Computed values

formula & symmetry & theory & vibrational entropy (50 K) [J/(mol K)] & vibrational entropy (100 K) [J/(mol K)] & vibrational entropy (200 K) [J/(mol K)] & vibrational entropy (298 K) [J/(mol K)] & vibrational entropy (600 K) [J/(mol K)] & vibrational entropy (1000 K) [J/(mol K)] & experimental value \\
\hline
beta-LiAlH₄ & - & r²SCAN+rVV10 & 3.6 & 16.8 & 44.4 & 69.6 & 133.2 & 194.4 & LiAlH4 (P21/c): standard entropy 79 J/(mol K) \\
tetragonal Zr₃Pt₄Sb₄ & I-42m & r²SCAN & 45 & 144 & 300 & 403 & 590 & 728 & - \\
V2O5 & C2/m & r²SCAN+rVV10 & 7.7 & 29.4 & 80.5 & 124.6 & 224.0 & 306.6 & V2O5 (Pmmn): standard entropy 131 J/(mol K) (298.15 K, evaluated compilation) \\
tetragonal Gd₂Ge₂O₇ & P4₁2₁2 & r²SCAN & 16 & 62 & 154 & 230 & 393 & 525 & - \\
Mg3P2 & P42/nmc & r²SCAN & 6.0 & 29.0 & 81.5 & 123.0 & 204.0 & 266.5 & Mg3P2 (Ia-3): standard entropy 77 J/(mol K) (298 K) \\
xenotime-type DyAsO₄ & - & r²SCAN & 7.2 & 30.0 & 78.6 & 118.2 & 205.2 & 277.2 & - \\
orthorhombic SrCaCdP₂ & Cmc2₁ & r²SCAN+rVV10 & 18.0 & 57.0 & 122.0 & 167.0 & 251.5 & 314.5 & - \\
tetragonal LiSi₂B & P4₂/nmc & r²SCAN & 0.8 & 8.4 & 34.4 & 60.4 & 119.2 & 167.2 & - \\